Calculated properties

r²SCAN, from the optical spectrum gives tetragonal Na3SrNiGe [No. 129] a Drude plasma frequency of 3.46 eV.

r²SCAN predicts that cubic BaIr4Sb12 [No. 204] has a density of 9.35 g/cm³, a decomposition energy ΔEd (compound minus competing phases) of 53 meV per atom, a cohesive energy of 4.05 eV atom⁻¹ and a density of states at the Fermi level of 0.67 per eV per atom.

r²SCAN gives TaVSi [P3m1] (remark: without LO-TO splitting) a highest Γ-point phonon frequency of 429 cm^-1.

PBE predicts that tetragonal GeB2O5 [No. 113] has a ΔHf of -1.99 eV atom⁻¹.

PBE+D3(BJ) predicts that a sheet of Ta2SSe3 [R3m] (2 layers) has an energy of cleavage of 0.60 J/m^2.

r²SCAN predicts that tetragonal Ba2AgTeO6 [No. 87] has a largest site-resolved magnetic moment of 0.41 μ_B, a μ_0M_s of 0.00 T and a magnetic energy difference ΔE = E_other − EFM (lowest-energy other order) of -10.3 meV per magnetic atom.

vdW-DF3-opt2 predicts that Tl2OCl3 [P-3m1] has a density of 6.05 g/cm³, a decomposition energy ΔEd (compound minus competing phases) of 168 meV per atom and a density of states at the Fermi level of 0.33 per eV per atom.

MS2 gives tetragonal ordered Mg0.5Hg0.5S [No. 115] (-3% [001] uniaxial strain) an atomic volume of 24.1 Å³ per atom.

r²SCAN predicts that cubic V4HO3 [No. 221] has a magnetization M of 0.00 μ_B/atom.

r²SCAN predicts that orthorhombic K3ScBi2 [No. 72] has a ΔHf of -0.67 eV atom⁻¹.

PBE predicts that tetragonal CsNpO4 [No. 123] has a ΔHf of -2.46 eV atom⁻¹.

r²SCAN predicts that monoclinic Ba2Ru2O7 [No. 5] has a maximum altermagnetic splitting ΔE_max of 0.14 eV, an average altermagnetic spin splitting of 0.038 eV and an energy by which the lowest altermagnetic ordering is favored over its best non-AM competitor of 3.6 meV per magnetic atom.

PBEsol gives tetragonal ZrTaC2 [No. 123] a lattice parameter along the a axis of 3.219 Å, a lattice parameter c of 4.526 Å, a density of 10.49 g/cm³ and an avg. NN distance rNN of 2.263 Å.

PBEsol gives ε-ZrH2 (-2.4% [100] uniaxial strain) a DOS within ~0.2 eV of EF of 0.235 states/eV per atom, an average Fermi velocity of 3.961 10⁵ m/s, a direction-averaged ωp of 3.652 eV, a direction-averaged ρλ of 18.30 10⁻¹⁶ Ω m², an E(ε) − E(0) of 2.558 meV per atom and a uniaxial stress (tension positive) of -3.318 GPa.

When ZrSiO4 (I41/amd) is measured, the C33 is 489.3 GPa (zircon, single crystal, 298 K, nonmetamict), the C44 is 113.6 GPa (ultrasonic pulse superposition and phase comparison), the Poisson's ratio is 0.25 (zircon, 298 K), the longitudinal speed of sound is 8.935 km/s (zircon, single crystal, 298 K, Hill average from single-crystal elastic constants, ultrasonic pulse), the transverse speed of sound is 4.828 km/s (zircon, single crystal, 298 K, Hill average from single-crystal elastic constants, ultrasonic pulse) and the Debye temperature is 718 K (single crystal, from elastic constants, mean sound speed from measured single-crystal elastic constants). PBEsol predicts that zircon (ZrSiO4) has a stiffness matrix element C33 of 465.4 GPa, a stiffness matrix element C44 of 103.8 GPa, a Poisson's ratio (Voigt–Reuss–Hill average) of 0.301, a longitudinal sound velocity vl (polycrystalline) of 8.760 km s⁻¹, a polycrystalline transverse sound velocity of 4.678 km s⁻¹ and an elastic-constant Debye temperature TD of 701.1 K.

r²SCAN predicts that rhombohedral Ba3GeTeS4 [No. 160] has a ΔHf of -1.72 eV atom⁻¹.

r²SCAN predicts that monoclinic IBrCl [No. 14] has a Cl EFG Vzz of -22.30 10²¹ V/m², a Cl quadrupolar asymmetry parameter ηQ of 0.66, a pure quadrupole resonance frequency of ³⁵Cl of 23.57 MHz and a ³⁵Cl nuclear quadrupole coupling constant of 44.05 MHz.

r²SCAN+rVV10 predicts that cubic LiLa3S4 [No. 221] has a ΔHf of -2.29 eV atom⁻¹.

Experiment gives TeO3 (R-3c) a density of 5.08 g/cm³ (288 to 298 K). r²SCAN+D4 gives TeO3 [R-3c] a density of 6.40 g/cm³ and a decomposition energy ΔEd (compound minus competing phases) of -70 meV per atom.

r²SCAN predicts that EuTl [Pm-3m] has an atomic volume of 31.1 Å³ per atom.

LDA gives hexagonal Ti2Mg [No. 194] (cell parameters taken from Ti2Ga) a DOS within ~0.2 eV of EF of 1.725 states/eV per atom.

PBEsol gives wurtzite AlN [P63mc] (+3% uniaxial strain along [11-20]) an electron effective mass m* of 0.29 m₀.

When InSbO4 (tetragonal, P42/mnm) is measured, the density is 6.89 g/cm³ (calculated from lattice parameters). r²SCAN+rVV10 gives tetragonal InSbO4 [No. 113] a density of 6.87 g/cm³ and a cohesive energy of 4.58 eV atom⁻¹.

rev-vdW-DF2 gives tetragonal AlB2N2P [No. 119] a hole effective mass (harmonic mean over directions) of 0.410 m₀.

Experimentally, ReF4 (phase not stated) has a density of 7.49 g/cm³. r²SCAN+rVV10 predicts that ReF4 [I4/mmm] has a density of 7.29 g/cm³ and a cohesive energy of 4.48 eV atom⁻¹.

PBE predicts that Al3PAs2 [I-4m2] has a ΔHf of -0.55 eV atom⁻¹.

PBEsol gives cubic Sc3AlB [No. 221] an atomic volume of 19.5 Å³ per atom.

r²SCAN+U predicts that monoclinic NaTiCl4 [No. 14] has a density of 2.46 g/cm³ and a decomposition energy ΔEd (compound minus competing phases) of 22 meV per atom.

r²SCAN gives AlSb–AlAs alloy (45% AlAs) doped with Be to 10^17.8 cm⁻³ and grown at 850 °C, anion share 1 and a hydrogen partial pressure of 10^0 bar an acceptor level EA of 0.0421 eV.

PBEsol gives CdPb2S2Se [I4/mmm] a ΔHf of -0.52 eV atom⁻¹.

r²SCAN predicts that TlFeSe2 [C2/m] has a density of 6.38 g/cm³ and a cohesive energy of 3.44 eV atom⁻¹.

r²SCAN+rVV10 predicts that hexagonal KSc2InSe4 [No. 194] has an atomic volume of 25.3 Å³ per atom.